ZnRh6Y5 [Immm]
functional: r2SCAN
volume per atom: 18.8 Å^3/atom

SnInPd2 [Pmmm]
functional: PBEsol
volume per atom: 18.0 Å^3/atom

Pt2Ti2Sr [I4/mmm]
functional: LDA
volume per atom: 19.9 Å^3/atom

CuYPbTe3 [Cmcm]
functional: r²SCAN+rVV10
volume per atom: 28.7 Å^3/atom

ScxY1−xN (x = 0.246) [Fm-3m], randomly substituted solid solution
functional: r2SCAN
volume per atom: 13.9 Å^3/atom

Mg2HfO4 [C2/m]
functional: MS-B86bl
volume per atom: 13.0 Å^3/atom

CuPt14Pd [Amm2]
functional: r2SCAN
volume per atom: 15.1 Å^3/atom

NixZn1−xTiO3 (x = 0.75) [R-3], randomly substituted solid solution
functional: r²SCAN+U
volume per atom: 10.2 Å^3/atom

ScB3O6 [C2]
functional: r2SCAN
volume per atom: 11.5 Å^3/atom

SnMgSc [P6_3/mmc]
functional: r2SCAN
volume per atom: 21.9 Å^3/atom

SnGaLiS4 [I-4]
functional: r2SCAN
volume per atom: 23.5 Å^3/atom

MgSrF4 [Cmcm]
functional: r2SCAN
volume per atom: 13.5 Å^3/atom
experimental value: MgSrF4 (P21): volume = 13.31 Å³/atom (298 K, diffraction)

Sr2LaNbO6 [P21/c]
functional: r2SCAN
volume per atom: 15.1 Å^3/atom

ZnCd4S5 [I-4m2], -1.6% biaxial strain in the (001) plane
functional: PBEsol
volume per atom: 23.4 Å^3/atom

AlZnMgBa [F-43m], at 1.5 GPa
functional: r2SCAN
volume per atom: 25.1 Å^3/atom

Au2Pd6Ti [C2/m]
functional: r2SCAN
volume per atom: 15.4 Å^3/atom